Simulation summary

Experiment gives MgWO4 (P2/c) a refractive index of 1.988 (at 633 nm, least principal value, prism coupler). With r2SCAN+U, of the electrons alone, at long wavelengths, we obtain for magnesium tungstate in C2/m a birefringence of 0.076 and a refractive index of 1.834.
With r²SCAN, we obtain for NaAl(SeO4)2 in C2/m an energy above hull of 0.0 meV/atom, a cohesive energy of 4.16 eV/atom and a density of 3.68 g/cm³.
With r²SCAN, we obtain for TiSnO4 in Cm a vibrational free energy (50 K) of 72 meV/atom, a vibrational free energy (100 K) of 71 meV/atom, a vibrational free energy (200 K) of 64 meV/atom, a vibrational free energy (298 K) of 50 meV/atom, a vibrational free energy (600 K) of -28 meV/atom and a vibrational free energy (1000 K) of -186 meV/atom.
Calculations on Al2CoRu2(001) in I4/mmm (7.0 Å film) with HSE06 yield a calculated band gap of 0.00 eV.
With r2SCAN shifted to the HSE06 gap, we obtain for B in Pnnm a calculated onset above band gap of 0.18 eV, an onset of direct absorption at 10 per μm of 2.47 eV, a direct absorption at 589 nm of 0.00 per μm and an efficiency of an ideal solar cell 0.5 μm thick by direct absorption of 13.3 %.
As measured, Hg3O2Cl2 (P21/c) has a volume of 19.60 Å³/atom (diffraction). With r²SCAN, we obtain for Hg3O2Cl2 in P2_1/c a volume of 19.8 Å³/atom.
Calculations on InRhCa in Pnma with r²SCAN yield a plasma frequency of 4.32 eV, a rms Fermi velocity of 5.50 ×10⁵ m/s, a resistivity times mean free path of 15.5 ×10⁻¹⁶ Ω m², a lowest plasma frequency of 4.02 eV, a highest plasma frequency of 4.71 eV and a resistivity times mean free path along best axis of 12.9 ×10⁻¹⁶ Ω m².
Calculations on Rh6NiCr2 in C2/m with r2SCAN+SOC yield a magnetic anisotropy constant of 0.84 MJ/m³, a magnetic anisotropy energy of 0.21 meV per magnetic atom and a spin magnetisation of 0.19 T.
With r²SCAN, we obtain for GaAuAg6 in P4/mmm an electrons per atom (filled shells, Ga 4p) of 2.6 and a band centre from the Fermi level (filled shells, Ga 4p) of -3.31 eV.
With r2SCAN+U, we obtain for K3Mg2MnF9 in P-3m1 a hole mass (in the ab plane) of 13 m_e.
With r2SCAN+rVV10 with HSE06 band edges, we obtain for MgV2O6(001) deposited on Si(110) a valence offset (film less substrate) of -2.86 eV and a conduction offset (film less substrate) of 0.00982 eV.
With PBEsol, we obtain for Pt5Mo3 in P4/mmm an elastic constant C33 of 464.6 GPa, an elastic constant C44 of 134.6 GPa, a Poisson's ratio (Hill average) of 0.294, a longitudinal speed of sound in a polycrystal of 5.199 km/s, a transverse speed of sound in a polycrystal of 2.807 km/s and an elastic Debye temperature of 378.8 K.
With HSE06, we obtain for GaLiF4 in Cmmm a calculated band gap of 8.16 eV.
Calculations on a neutral iodine-site vacancy (site 1 of 2) in Sr4GeTeI2 in P2/m (32-atom cell) with HSE06 yield a calculated widest gap near the Fermi level of 0.373 eV, a calculated gap between filled and empty levels of 0.373 eV, a net spin moment of the cell of 1 μB and a largest spin moment on one atom of 0.012 μB.
With r²SCAN, we obtain for OsBaF6 in R-3 an energy of formation of -2.83 eV/atom.
With RPA@r2SCAN, we obtain for W4Ta in R-3m an energy of formation of -0.06 eV/atom.
Calculations on SnWTi2 in P4/mmm with r²SCAN yield an electrons per atom (filled shells, Ti 3d) of 2.9, a band centre from the Fermi level (filled shells, Ti 3d) of -1.90 eV, an electrons per atom (filled shells, W 5d) of 5.2, a band centre from the Fermi level (filled shells, W 5d) of -2.06 eV, an electrons per atom (filled shells, Sn 5s) of 1.3 and a band centre from the Fermi level (filled shells, Sn 5s) of -8.51 eV.
With Boltzmann equation in PET-OMAD, on a structure that the potential relaxed and DFT didn't, we obtain for Cd2AsI in I-42d (temperature: 300) a share of the lattice thermal conductivity that is tunnelling between modes at 300 K by the Boltzmann equation in a learned potential of 14.17 %, a share of the heat-carrying phonons' scattering that is by four-phonon collisions at 300 K by the Boltzmann equation in a learned potential of 36.8 %, a free path beyond which half of the heat is carried at 300 K by the Boltzmann equation in a learned potential of 28.3 nm, a lattice thermal conductivity along a at 300 K by the Boltzmann equation in a learned potential of 0.76 W/(m K), a lattice thermal conductivity along b at 300 K by the Boltzmann equation in a learned potential of 0.76 W/(m K) and a lattice thermal conductivity along c at 300 K by the Boltzmann equation in a learned potential of 0.71 W/(m K).
Calculations on a neutral fluorine-site vacancy in AgF2H in R-3m (32-atom cell) with HSE06 (remark: doubtful) yield a calculated widest gap near the Fermi level of 1.191 eV.
Calculations on CB electrons in Cd3Se2S in Cc with r2SCAN+SOC yield a Seebeck coefficient at 300 K (doping 1e+18 per cm³) of -223 μV/K, a Seebeck coefficient at 300 K (doping 1e+19 per cm³) of -77 μV/K and a Seebeck coefficient at 300 K (doping 1e+20 per cm³) of -22 μV/K.
With r²SCAN, we obtain for RbSbO2 in C2/c an elastic constant (C46) of -6.1 GPa.
With r2SCAN+rVV10, we obtain for Cs2GeCl2F2(010) in Fmm2 a surface energy of 0.16 J/m2.
With r²SCAN, we obtain for Ga2RhY6 in P-62m an electrons per atom (filled shells, Y 4d) of 2.0, a band centre from the Fermi level (filled shells, Y 4d) of -1.44 eV, an electrons per atom (filled shells, Rh 4d) of 8.4, a band centre from the Fermi level (filled shells, Rh 4d) of -2.50 eV, an electrons per atom (filled shells, Ga 4s) of 1.2 and a band centre from the Fermi level (filled shells, Ga 4s) of -6.10 eV.
Calculations on Sn2Hf3S8(100) in C2/m (top layer Sn, then 4 S, from the bulk band edges) with HSE06 yield a surface electron affinity of 3.57 eV.
With r2SCAN+SOC, we obtain for CB electrons in MgSr4Si2N6 in Fddd a Seebeck coefficient at 600 K (doping 1e+18 per cm³) of -468 μV/K, a Seebeck coefficient at 600 K (doping 1e+19 per cm³) of -275 μV/K, a Seebeck coefficient at 600 K (doping 1e+20 per cm³) of -125 μV/K and a Seebeck coefficient at 600 K (doping 1e+21 per cm³) of -69 μV/K.
Calculations on boron phosphide in P6_3/mmc with HSE06 yield a density of states within about 0.2 eV of the Fermi level of 0.223 states/eV per atom and a mean Fermi velocity of 12.15 10⁵ m/s.
With r2SCAN+U, we obtain for KMnS2O8 in C2/m a field gradient Vzz (K) of -1.42 ×10²¹ V/m², a field gradient's asymmetry (K) of 0.00, a quadrupole coupling size (K) of 2.06 MHz, a highest NQR line (K) of 1.03 MHz, a field gradient Vzz (Mn) of -5.98 ×10²¹ V/m² and a field gradient's asymmetry (Mn) of 0.13.
With r2SCAN+rVV10, we obtain for C8H14MgN4O8 in P2_1/c an electron mass (at 11° from a) of 31 m_e and an electron mass (along b) of 32 m_e.
With r²SCAN, we obtain for TiFeRh6 in P4/mmm a volume of 13.7 Å³/atom.
With PBEsol, we obtain for NiCoTiHf in Amm2 (on the lattice of HfZrCoNi) a density of states within about 0.2 eV of the Fermi level of 0.938 states/eV per atom and a mean Fermi velocity of 2.535 10⁵ m/s.
Calculations on CB electrons in Ag3Ca2AsO6 in C2/m with HSE06+SOC yield a Seebeck coefficient at 600 K (doping 1e+18 per cm³) of -503 μV/K, a Seebeck coefficient at 600 K (doping 1e+19 per cm³) of -307 μV/K and a Seebeck coefficient at 600 K (doping 1e+20 per cm³) of -132 μV/K.
With r2SCAN+U, we obtain for VTaO4 in I4_1md a net moment of 0.33 μB/atom.